Calculated properties

## LaCF (C2/m), (100) surface, ending in C over C
DFT (r2SCAN) results
work function Φ: 4.8 eV

## glassy 76.9SnO2-11.3ZnO-9.2GeO2-2.6In2O3 (mol%)
r2SCAN with HSE06's shift results
remark: a learned potential made the glass
real part of the refractive index at 633 nm: 2.059

## AgBiS2 (C2/c)
r2SCAN shifted to the HSE06 gap with spin–orbit coupling results
long-wavelength refractive index: 3.37
high-frequency dielectric constant: 11.3
index of refraction n for 589 nm light: 4.45
Δn(λ → ∞): 0.309
birefringence (λ = 589 nm): 0.594
direct absorption onset at α = 1 μm⁻¹: 1.56 eV

## film of body-centered cubic Na(110) on L21 Co2MnGe(100), lattice match 4
r2SCAN+rVV10 results
work of separation: 1.16 J/m^2
closest atomic contact across the interface: 2.86 Å
work function difference (film minus the substrate): -1.32 eV

## HfPt9Sn2 (P4/mmm, tetragonal), neutral Pt vacancy (site 2 of 4), 24-atom cell, μi = μi(pure element)
DFT (r2SCAN) results
defect formation energy: 0.5 eV

## six-layer hexagonal BaRuO3
DFT (r2SCAN) results
magnetization M: 0.4 Bohr magnetons per atom
expt.: BaRuO3 (3C cubic perovskite, Pm-3m): saturation moment per atom 0.16 μB

## Ca3Cu2Zn2Si4 (Immm, orthorhombic)
DFT (r2SCAN) results
magnitude of the Zn quadrupole coupling constant: 27.0 MHz
highest Zn NQR frequency: 8.08 MHz

## LaSc4Se6 (Cmcm)
DFT (r2SCAN) results
EFG Vzz (La): 12.3 ×10²¹ V/m²
EFG asymmetry parameter η at the La site: 0.70
magnitude of the La quadrupole coupling constant: 61.1 MHz
highest La NQR frequency: 12.4 MHz

## kesterite-type Cu2ZnGeSe4, single point on the r2SCAN geometry
B3LYP results
calculated min. direct gap: 1.26 eV
expt.: band gap 1.38 eV (powder, diffuse reflectance)

## CaLa2O2 (I4/mmm, tetragonal)
r2SCAN+rVV10 results
visible light transmittance of a 10 nm film: 76 %
spectral width of the indefinite-permittivity range: 0.00 eV
⟨ε2^inter⟩ (800–2500 nm): 12

## spinel CuV2S4, j: 0.54, double counting: fixed, kelvin: 600
PBEsol+DMFT at 600 K with J = 0.54 eV and a fixed double counting results
magnetic-ion share of the DMFT DOS at the gap edge where that share is smaller (0 if gapless or if a wide band sets the gap): 0.00 %

## K2CdBiH (P2_1/m, monoclinic)
r2SCAN+rVV10 results
enthalpy of formation: -0.4 eV atom⁻¹

## SrHgIn2Ge (I4mm, tetragonal), -1.6% isotropic strain within the (110) plane
PET-MAD-S 1.6 (machine-learned potential) results
strain energy per atom: 2.979 meV atom⁻¹
mean in-plane stress σ∥ (positive = tensile): -1.144 GPa

## Ba2FeN2 (C2/m, monoclinic)
hybrid DFT (HSE06) results
high-frequency dielectric constant: 7.21
index of refraction (n): 2.69
linear birefringence: 0.510
sub-gap reflectivity R: 0.209
electronic polarizability: 17.0 Å³ per formula unit

## Ba3In2O6 (I4/mmm, tetragonal)
LAK results
mean atomic volume: 18 A^3/atom
expt.: volume 17.33 Å³/atom (diffraction)

## ZrSnPt2S2Se6 (Pm), 1 + 1 superlattice
HSE12s results
calculated band gap Eg: 1.0 eV